Simulation summary

## Cr₃N₂(0001) surface (space group #167), t_film = 7.1 Å
PBEsol+DMFT results
Sommerfeld constant: 18.440 mJ/(mol K²)

## B19 TiAu, +1.5% equibiaxial strain in (001)
PBEsol+DMFT results
Sommerfeld constant: 16.320 mJ/(mol K²)

## MnRu₂Li (space group #166), at 3 GPa
PBEsol+DMFT results
Sommerfeld constant: 22.244 mJ/(mol K²)

## ZrRuC (space group #189)
PBEsol+DMFT results
Sommerfeld constant: 3.744 mJ/(mol K²)

## ScHfIrCo (space group #216), +2% biaxial strain parallel to (110), zero out-of-plane strain
PBEsol+DMFT results
Sommerfeld constant: 16.564 mJ/(mol K²)

## Y2CoMnCSi2 (space group Cm)
PBEsol+DMFT results
Sommerfeld constant: 7.917 mJ/(mol K²)

## HfNbTi₂N₂ (space group #6)
PBEsol+DMFT results
Sommerfeld constant: 7.518 mJ/(mol K²)

## Ca₂RhN₂(0 0 1) surface (space group #139), t_film = 6.1 Å
PBEsol+DMFT results
Sommerfeld constant: 15.630 mJ/(mol K²)

## Ta₂CrCo (space group #139)
PBEsol+DMFT results
Sommerfeld constant: 23.576 mJ/(mol K²)

## Ta₃Ru (space group #123)
PBEsol+DMFT results
Sommerfeld constant: 3.880 mJ/(mol K²)

## LaIrRhSb₂ (space group #129)
PBEsol+DMFT results
Sommerfeld constant: 10.085 mJ/(mol K²)

## D022 VPt₃ (space group #139), -1.2% equibiaxial strain in (001)
PBEsol+DMFT results
Sommerfeld constant: 17.136 mJ/(mol K²)

## V₂TiSi₂C₅ (space group #156), -0.5% equibiaxial strain in (0001)
PBEsol+DMFT results
Sommerfeld constant: 12.82 mJ/(mol K²)

## Cu₂SO (space group #69)
PBEsol+DMFT results
Sommerfeld constant: 3.468 mJ/(mol K²)

## Ni₅GaP (space group #123), -1.6% equibiaxial strain in (100)
PBEsol+DMFT results
Sommerfeld constant: 3.325 mJ/(mol K²)

## TaNb₂Si₆ (space group #24), I212121-type order, 33% pairs of dissimilar atoms
PBEsol+DMFT results
Sommerfeld constant: 8.181 mJ/(mol K²)

## Cu3Au-type Ni₃In, [110]–[001] shear strain: +5.4%
PBEsol+DMFT results
Sommerfeld constant: 26.032 mJ/(mol K²)
experiment: Ni3In (P63/mmc): Sommerfeld coefficient = 51.6 mJ/(mol K²) (with the phonons' share taken from Ni₃Sn, at a low temperature, from the heat capacity, on a sintered polycrystal)

## TiMo₂Si₂C₅ (space group #156)
PBEsol+DMFT results
Sommerfeld constant: 9.91 mJ/(mol K²)

## Co₄AgRu₅ (space group #123), -1% strain applied along the [100] axis
PBEsol+DMFT results
Sommerfeld constant: 56.61 mJ/(mol K²)

## Ni₈Sb(1 1 0) surface (space group #139), t_film = 10.6 Å
PBEsol+DMFT results
Sommerfeld constant: 110.25 mJ/(mol K²)

## FeB-type MnB (space group Pnma)
PBEsol+DMFT results
Sommerfeld constant: 19.496 mJ/(mol K²)
experiment: Sommerfeld coefficient = 5.48 mJ/(mol K²)

## Co3AgC (space group Pm-3m)
PBEsol+DMFT results
Sommerfeld constant: 102.15 mJ/(mol K²)

## ZrFe4Au (space group F-43m)
PBEsol+DMFT results
Sommerfeld constant: 191.16 mJ/(mol K²)

## ZrNi₂Sb (space group #194)
PBEsol+DMFT results
Sommerfeld constant: 8.552 mJ/(mol K²)

## ScZrTi2P2 (space group I4mm)
PBEsol+DMFT results
Sommerfeld constant: 12.996 mJ/(mol K²)

## GdCo₂B₂(1 0 1) surface (space group #139), t_film = 9.9 Å
PBEsol+DMFT results
Sommerfeld constant: 5.545 mJ/(mol K²)

## HfVZnGa (space group #22)
PBEsol+DMFT results
Sommerfeld constant: 12.668 mJ/(mol K²)

## Co3Cu2 (space group R-3m), (10-11) surface, 4.3 Å film
PBEsol+DMFT results
Sommerfeld constant: 152.50 mJ/(mol K²)

## Ti2AlC MAX phase (space group P63/mmc), -1% uniaxial strain along [0001]
PBEsol+DMFT results
Sommerfeld constant: 3.372 mJ/(mol K²)
experiment: unstrained Ti2AlC (MAX phase, P63/mmc): Sommerfeld coefficient = 4.6 mJ/(mol K²) (low-temperature heat capacity)

## Fe₂PtAlC (space group #123), using the Fe₂NiAlC cell parameters
PBEsol+DMFT results
Sommerfeld constant: 18.400 mJ/(mol K²)

## Sr₂NbO₄ (space group #139), at 10 GPa
PBEsol+DMFT results
Sommerfeld constant: 11.473 mJ/(mol K²)

## PtNiAgAl₃ (space group #99), using the PtNiCuAl₃ cell parameters
PBEsol+DMFT results
Sommerfeld constant: 3.756 mJ/(mol K²)